Calculated properties

- perfluoropentacene (C22F14) in C2/m, #12, pressurized to 8 GPa: LDA V/N 9.3 Å³ per atom; vs expt.: C22F14 (C2/m) at ambient pressure: volume 12.50 Å³/atom (diffraction)
- Pt2Sc3Zn3 in P-62m, #189: r²SCAN avg. Bader charge (Sc) 1.61 e, avg. Bader charge (Pt) -1.87 e, avg. Bader charge (Zn) -0.36 e
- N5NbSc4 in I4/m, #87: r²SCAN theoretical density 5.11 g/cm3, decomposition energy (negative if stable) 36 meV per atom, Fermi-level density of states 0.25 per eV per atom
- Al2Co2IrMn2Rh in P-4m2, #115: r²SCAN partial DOS of Mn 3d states at E_F per eV and Mn atom 0.65, partial DOS of Co 3d states at E_F per eV and Co atom 0.54, partial DOS of Rh 4d states at E_F per eV and Rh atom 0.39, partial DOS of Ir 5d states at E_F per eV and Ir atom 0.47, partial DOS of Al 3p states at E_F per eV and Al atom 0.12
- As2Ga2Sr in P2/m, #10, (001) surface plane, Ga-terminated, with As and Sr beneath, from the bulk band edges: r²SCAN surface ionization energy 3.52 eV
- Al2As5In3 in I-4m2, #119: r²SCAN+D4 theoretical direct gap E_g,dir 0.913 eV
- AuIr2Y5 in I4/mcm, #140: r²SCAN B_0 76 GPa
- wurtzite-stannite Cu2GeHgS4: r²SCAN per-axis u_rms of S at T = 0 K 5.0 pm, per-axis u_rms of S at T = 300 K 9.8 pm, per-axis u_rms of Cu at T = 0 K 5.4 pm, per-axis u_rms of Cu at T = 300 K 12.7 pm, per-axis u_rms of Ge at T = 0 K 4.1 pm, per-axis u_rms of Ge at T = 300 K 8.9 pm
- Ni4P16V in C2/c, #15: r²SCAN EFG tensor eigenvalue V_zz for V -2.16 ×10²¹ V/m², V-site field-gradient asymmetry parameter 0.26, abs(C_Q) for V 2.71 MHz, maximum vanadium nuclear quadrupole resonance (NQR) frequency 0.577 MHz
- FeLa2LiO6 in R-3, #148, (11-20) plane strained biaxially by -2%: MACE-MPA-0 (machine-learned potential) (remark: not the ground state) E(ε) − E(0) 6.121 meV per atom, mean biaxial stress (tension positive) -4.296 GPa
- NaYMgCl6 in P-31c: r²SCAN+rVV10 avg. Bader charge (Na) 0.89 e, avg. Bader charge (Y) 2.19 e, avg. Bader charge (Mg) 1.74 e, avg. Bader charge (Cl) -0.80 e
- vanadium monosulfide (VS) in P6_3/mmc, #194: r²SCAN total magnetic moment per atom 0.00 μ_B/atom
- Li3Sc3SnGe2 in P-62m: r²SCAN Im ε_inter at ħω = 0.5 eV 15, Im ε_inter at ħω = 0.75 eV 12, Im ε_inter at ħω = 1 eV 16, Im ε_inter at ħω = 1.25 eV 19, Im ε_inter at ħω = 1.5 eV 22, Im ε_inter at ħω = 2 eV 20
- Se3V2 in R-3c, #167: r²SCAN-L (remark: not the ground state; doubtful: it includes the strain energy of another functional's geometry) E_form -0.70 eV/atom
- β1-InMg3: r²SCAN G-modulus 19.8 GPa, modulus of elasticity in tension 51.8 GPa, Poisson ratio (ν) 0.31, theoretical density 3.51 g/cm3, bulk modulus B 44.9 GPa, elastic anisotropy index Aᵁ 0.06
- CaCu(CO3)2 in P-1: r²SCAN+SOC Cu orbital moment for magnetization along [1 −0.58 0.71] 0.029 Bohr magnetons, Cu orbital moment for magnetization along [−0.85 −0.07 1] 0.031 Bohr magnetons
- Br6KNpTl2 in P2_1/c, #14: r²SCAN+U theoretical band gap E_g 2.82 eV
- CoPt4 in I4/mmm, #139, ferromagnetically ordered: r²SCAN average DOS within approximately ±0.4 eV of the Fermi level 1.089 states/eV per atom, spin polarization near E_F -23.60 %, maximum spin magnetic moment on a single atom 2.190 Bohr magnetons
- lithium hexahydroxostannate (Li2Sn(OH)6) in P2_1/c, #14: r²SCAN √⟨u_a²⟩ of Li at 298 K 0.111 Å, u_rms(Li) along b at 298 K 0.138 Å, rms vibrational amplitude of lithium in the c direction at 298 K 0.116 Å, √⟨u_a²⟩ of Sn at 298 K 0.078 Å, u_rms(Sn) along b at 298 K 0.087 Å, rms vibrational amplitude of tin in the c direction at 298 K 0.083 Å
- Cr4WF12 in I4/mmm: r²SCAN+U depth of the opposite-spin VBM below the overall VBM 5.01 eV, opposite-spin conduction band edge above the CBM 0.78 eV
- Sc2HfNi4Ge4 in Immm: r²SCAN C44 82.1 GPa, C55 78.5 GPa, C66 97.6 GPa
- CePPd in P6_3/mmc, #194: r²SCAN avg. Bader charge (Ce) 1.64 e, avg. Bader charge (Pd) -0.59 e, avg. Bader charge (P) -1.05 e
- cesium sodium hexacyanocobaltate(III) (Cs2NaCo(CN)6) in P2_1/c, #14: r²SCAN C46 0.4 GPa
- Ca4F4STe in C2/m, #12: GGA-PBEsol m_e* 0.59 m0